Computed values

In the lab, MgCuSn (F-43m) shows a volume of 20.09 Å³/atom (diffraction). MgCuSn [F$\bar{4}$3m] was studied in DFT (r2SCAN), where its cell volume per atom equals 21.4 Å^3/atom. LiCrSe$_{2}$ [R$\bar{3}$m] was studied in DFT (r2SCAN) (remark: or more), where its largest principal value of the conduction-band effective mass tensor equals 50 mₑ.